DFT results

1. ordered Hf$_{0.5}$Zr$_{0.5}$O$_{2}$ in No. 4, O-site vacancy, position 2a, x/a = 0.43, y/b = 0.14, z/c = 0.37: DD-RSH-CAM (remark: further charges may be stable) zero-phonon energy for hole capture at a centre of charge +1 4.25 eV, reorganization energy for hole capture by the q = +1 defect 1.08 eV, mean phonon energy ħω for hole capture at q = +1 54 meV, Huang–Rhys factor (lower bound) for hole capture in the +1 charge state 20.2, ΔE$_{b}$ (classical, nonradiative hole capture, q = +1) 2.33 eV, peak photon energy emitted if hole capture by the +1 charge state is radiative 3.17 eV
2. CdAg$_{2}$GeTe$_{2}$Se$_{2}$ in No. 5: r2SCAN+rVV10, harmonic frequency of the lowest-lying optic mode at the Brillouin-zone centre (r²SCAN, imaginary taken as negative) 25 1/cm, highest q = 0 phonon frequency from the analytic part of the r2SCAN dynamical matrix 260 1/cm, lowest cell-doubling phonon frequency (r2SCAN, negative if imaginary) 11 1/cm, highest r2SCAN phonon frequency 269 1/cm, mean phonon wavenumber at the r²SCAN level 117 1/cm, upper edge divided by lower edge of the lowest-frequency gap in the r2SCAN phonon spectrum (set to 1 without a gap) 1.22
3. orthorhombic beryllium silicon nitride: DFT (r2SCAN) (remark: signs depend on the cell's orientation) linear electro-optic coefficient r$_{33}$ 1.17 pm/V, linear electro-optic coefficient r$_{13}$ -0.33 pm/V, linear electro-optic coefficient r$_{23}$ -0.30 pm/V, linear electro-optic coefficient r$_{51}$ -0.14 pm/V, linear electro-optic coefficient r$_{42}$ -0.13 pm/V
4. ZnCdMgS$_{3}$ in No. 160: r2SCAN+rVV10 mean atomic volume 22.2 A^3/atom
5. AlIrZrSr in No. 216: MACE-MPA-0 (machine-learned potential) polycrystalline longitudinal sound velocity 4.260 km/s, speed of sound (shear waves, polycrystal) 1.573 km/s, θ$_{D}$^el 197.9 K
6. CsCoCl$_{3}$·2H$_{2}$O in No. 54: r2SCAN+U ratio of bulk modulus to shear modulus 2.18, longitudinal speed of sound 3.33 km/s, speed of sound (transverse waves) 1.77 km/s, average sound velocity 1.98 km/s, T$_{D}$ 231 K, theoretical minimum κ$_{L}$ 0.59 W m-1 K-1
7. Ag$_{2}$Rh$_{2}$Mg$_{3}$ in No. 65: DFT (r2SCAN) g(E$_{F}$) 0.30 per eV per atom
8. alpha-magnesium silver antimonide, temperature: 300: Boltzmann equation in the hybrid HSE06 (remark: k-mesh untested) orientationally averaged κ$_{ph}$ at room temperature from the BTE with HSE06 force constants 0.56 W m-1 K-1, lattice thermal conductivity along the least conductive direction at room temperature (BTE, HSE06) 0.55 W m-1 K-1, lattice thermal conductivity anisotropy ratio κ$_{max}$/κ$_{min}$ at room temperature (BTE, HSE06) 1.06; vs experimental value: thermal conductivity 0.85 W/(m K) (300 K, less the electrons' part, fit to measured lattice thermal conductivity)
9. zinc(II) oxide, complex formed by an Ag substitutional on Zn and a N substitutional on O: DFT (r2SCAN) (remark: the host may rearrange around N_O(+3)) binding energy E$_{b}$ (Ag$_\text{Zn}^{0}$ + N$_\text{O}^{3+}$ -> (Ag$_\text{Zn}$–N$_\text{O}$)$^{3+}$, positive = bound) 1.65 eV
10. Pt$_{2}$CuNa$_{2}$O$_{6}$ in No. 12: DFT (r2SCAN) formation energy relative to the convex hull 0.0 meV atom⁻¹, atomisation energy per atom 4.18 eV atom⁻¹, calculated density 7.50 g/cc, E$_{form}$ (SOC) -1.065 eV atom⁻¹
11. ordered Ba$_{1.5}$Sr$_{0.5}$Ni in No. 12: r2SCAN+rVV10 resistivity–mean free path product along the worst axis 88.2 ×10⁻¹⁶ Ω m², transport spin polarization 5 %
12. barium dititanate in No. 62, electron transport: r2SCAN with spin–orbit coupling thermoelectric power at 600 K and a carrier density of 1e+18 cm⁻³ -700 μV/K, thermoelectric power at 600 K and a carrier density of 1e+19 cm⁻³ -502 μV/K, thermoelectric power at 600 K and a carrier density of 1e+20 cm⁻³ -306 μV/K, thermoelectric power at 600 K and a carrier density of 1e+21 cm⁻³ -126 μV/K
13. Pa$_{2}$BiTlO$_{8}$ in No. 82: DFT (r2SCAN) E$_{form}$ -2.68 eV atom⁻¹
14. NbCuO$_{3}$ in No. 12: DFT (PBEsol) bulk elastic modulus 46 GPa
15. NaRb$_{2}$P in No. 194, (10$\bar{1}$0) slab, 4.6 Å slab: BLYP γ$_{surf}$ 0.17 J/m2
16. MnNbP in No. 62: DFT (r2SCAN) Nb a-axis RMS displacement at 298 K 0.057 angstrom, r.m.s. amplitude of vibration of niobium parallel to the b axis at 298 K 0.063 angstrom, Nb c-axis RMS displacement at 298 K 0.058 angstrom, Mn a-axis RMS displacement at 298 K 0.059 angstrom, r.m.s. amplitude of vibration of manganese parallel to the b axis at 298 K 0.066 angstrom, Mn c-axis RMS displacement at 298 K 0.058 angstrom